Computed values

According to LDA, cubic TaV3 (Fm-3m, no. 225) has a ΔHf of 0.04 eV atom⁻¹. According to r2SCAN, Rb2Bi2O5 (P4/mmm) has a density of 6.74 g/cc, an energy relative to competing phases of 67 meV atom⁻¹, a cohesive energy per atom of 3.54 eV atom⁻¹ and a total DOS at the Fermi energy of 0.12 per eV per atom. According to r2SCAN+rVV10, monoclinic PdBr2F (C2, no. 5) has a calculated minimum vertical gap between the valence and conduction bands of 0.55 eV. At the LDA level, L12 Pt3Pb (Pm-3m, no. 221) shows a bulk modulus B of 222 GPa. At the r2SCAN level, monoclinic Y2WRuB4 (P2_1/m, no. 11) shows a density of 8.20 g/cc, an energy relative to competing phases of 57 meV atom⁻¹, a cohesive energy per atom of 6.44 eV atom⁻¹ and a total DOS at the Fermi energy of 0.25 per eV per atom. As measured, unstrained BaPbF6 (R-3m) has a = 7.45, c = 7.53 Å (diffraction). At the PBEsol level, BaPbF6 (R-3m) (under +1.6% of biaxial strain in the (0001) plane) shows an a of 7.699 Å and a lattice constant c of 7.521 Å. At the r2SCAN fit to orders, Monte Carlo level, monoclinic TlPbCr3Se6 (C2, no. 5) shows a Curie temperature from exchange parameters fitted to energies of magnetic configurations of 138 K. At the r2SCAN level, MnMo2O7 (P312) shows a density of 3.22 g/cc, an energy relative to competing phases of 56 meV atom⁻¹ and a cohesive energy per atom of 5.51 eV atom⁻¹. According to r2SCAN, orthorhombic LaBiO2Te (Pnma, no. 62) has a mean atomic volume of 21.3 A^3/atom. Measurements on unstrained SrS (Fm-3m) find a band gap of 4.1 eV (298 K). At the PBE+D3(BJ) level, rock-salt strontium sulfide (Fm-3m, no. 225) ((001) biaxial strain, ε = -1.5%) shows a calculated VBM–CBM gap of 2.41 eV. According to HSE06, Rb3AuSn4 (Pmmn) has a K_HSE06 of 15 GPa, a HSE06 shear modulus G of 8 GPa and a modulus of elasticity (HSE06) of 20 GPa. According to r2SCAN, monoclinic Rb17Gd5O16 (Cm, no. 8) has a density of 4.43 g/cc, an energy relative to competing phases of 7 meV atom⁻¹ and a cohesive energy per atom of 4.06 eV atom⁻¹. At the a learned potential, quasi-harmonic to first order, on a structure that the potential relaxed and DFT didn't level, orthorhombic Pd2In3Sn (Pmma, no. 51) shows a MLIP-predicted CLTE at T = 300 K, averaged over the three axes of 14.1 ×10⁻⁶ K⁻¹, a MLIP-predicted mean CLTE, 300 K to 1000 K of 14.4 ×10⁻⁶ K⁻¹, an average Grüneisen parameter at 300 K from a machine-learning potential of 2.01, a MLIP-predicted isochoric thermal pressure coefficient at 300 K of 3.80 MPa/K, an αa(300 K) from a machine-learned interatomic potential of 13.9 ×10⁻⁶ K⁻¹ and a linear thermal expansivity parallel to b at T = 300 K (machine-learned force field) of 13.9 ×10⁻⁶ K⁻¹. According to PBE, tetragonal Co2CuAl (P4/mmm, no. 123) has a lowest Γ-point phonon frequency excluding acoustic modes (imaginary reported as negative) of 194.0 1/cm. At the r2SCAN level, tetragonal K3Cd4As4 (I4/mmm, no. 139) shows a magnetic moment of 0.00 μ_B/atom. According to PBE, hydrogen in rhodium with 2500 ppm of iridium at +1.5 GPa and 150°C (remark: positive pressure is hydrostatic tension) has a migration energy of 0.468 eV and a binding energy to the trapping centre of -0.0124 eV. When AgBiS2 (matildite, P-3m1) is measured, the density is 6.99 g/cm³ (calculated from cell, X-ray). According to r2SCAN, cubic silver bismuth sulfide (Fd-3m, no. 227) has a density of 7.07 g/cc, an energy relative to competing phases of 10 meV atom⁻¹ and a cohesive energy per atom of 3.07 eV atom⁻¹. At the PBE level, a free-standing 2D crystal of InGa2Se3 (remark: doubtful: it includes the strain energy of another functional's geometry) shows a ΔHf of -0.55 eV atom⁻¹. At the r2SCAN+rVV10 level, Tl2HgO2 (P-3m1) shows a density of 9.57 g/cc, an energy relative to competing phases of 36 meV atom⁻¹ and a cohesive energy per atom of 2.83 eV atom⁻¹. At the r2SCAN+rVV10 level, orthorhombic AuGaSe2 (Ibam, no. 72) (orbitals: Au Ga Se) shows a calculated smallest direct bandgap minus fundamental bandgap of an isolated layer of 0.00 eV, a monolayer ionization potential of 5.32 eV, a vacuum potential step across an isolated monolayer of 0.00 eV, a calculated Eg(monolayer) − Eg(bulk) of 1.08 eV and an isolated-layer net areal moment density m/A of 0 μB per nm². At the PBE force theorem level, Mn3GaAs (P4/nmm) (transition: Néel) shows a θCW (magnetic force theorem) of -819 K. At the HSE06 level, trigonal germanium nitride (P-3m1, no. 164) shows a calculated VBM–CBM gap of 3.59 eV. According to r2SCAN, rhombohedral SnReF6 (R-3, no. 148) has a ΔHf of -2.32 eV atom⁻¹. According to PBEsol+DMFT at 600 K, paramagnetic, FeVO3 (R3c) (double counting: following, kelvin: 600) has a largest dynamically screened local magnetic moment along a single axis in the paramagnetic phase (DMFT) of 4.7 μB. When HgI2 (P42/nmc) is measured, the cohesive energy is 1.31 eV per atom (heats of formation). When HgI2 (α (red, tetragonal), P42/nmc) is measured, the density is 6.3 g/cm³. According to r2SCAN+rVV10, tetragonal mercuric iodide (I-42d, no. 122) has a density of 6.28 g/cc, an energy relative to competing phases of 5 meV atom⁻¹ and a cohesive energy per atom of 1.54 eV atom⁻¹. Experiment gives Cs2PuCl6 (P-3m1) a formation enthalpy of -1950 kJ/mol (298 K, solution calorimetry in aqueous acid). According to r2SCAN+rVV10, trigonal dicesium hexachloroplutonate (P-3m1, no. 164) has a ΔHf of -2.35 eV atom⁻¹. According to r2SCAN, SrAu2In2 (Pnma) has a magnetic moment of 0.00 μ_B/atom. At the r2SCAN level, tetragonal Nb3Re (P4/mmm, no. 123) shows a resistivity ρ at 300 K of 6.3 uOhm cm. According to r2SCAN+rVV10, trigonal GaTeI (P3m1, no. 156) has a me* of 0.18 m_e. According to PET-OMat-S (machine-learned potential), purple plague (AuAl2) (Fm-3m) (+1.6% biaxial strain in the (110) plane, other dimensions held) has a lowest Γ-point phonon frequency excluding acoustic modes (imaginary reported as negative) of 184.5 1/cm. According to PBEsol, rhombohedral ScBi2AlO6 (R3, no. 146) has a static k value of 45.0. Experimentally, AlH3 (R-3c) has a bulk modulus of 45.3 GPa (powder, synchrotron X-ray diffraction in a diamond anvil cell to about 50 GPa). According to PBEsol, AlH3 (R-3c) (at 20 GPa) has a bulk modulus B of 118 GPa.